Task: estimate the DFT-PBEsol result for Lu2V2O7 (space group I-4m2).
Answer: mean atomic volume 11.1 Å^3/atom

Experimentally, ZrVSi (P4/nmm) has a volume of 16.41 Å³/atom (diffraction).
Task: estimate the OFR2 result for ZrVSi (space group P4/nmm).
Answer: mean atomic volume 16.1 Å^3/atom

Task: estimate the DFT-PBEsol result for InGa3AlAs2Sb3 (space group Cm) (3 GPa).
Answer: mean atomic volume 25.9 Å^3/atom

Task: estimate the DFT-r2SCAN result for Pb7Si2C3 (space group Cm).
Answer: mean atomic volume 26.0 Å^3/atom

Task: estimate the DFT-r2SCAN result for Ta2WSi6 (space group C222).
Answer: mean atomic volume 14.0 Å^3/atom

In experiments on PbS (Fm-3m), the volume is 25.98 Å³/atom (200 K, diffraction).
Q: What does rVV10 give for galena (PbS) (space group Fm-3m)?
A: The mean atomic volume is 27.4 Å^3/atom.

Task: estimate the DFT-PBEsol result for WIr2Co (space group Ama2).
Answer: mean atomic volume 13.4 Å^3/atom

Task: estimate the DFT-r2SCAN result for Sc2Fe3Ir (space group R-3m) (ferromagnetic alignment) (remark: doubtful).
Answer: mean atomic volume 15.3 Å^3/atom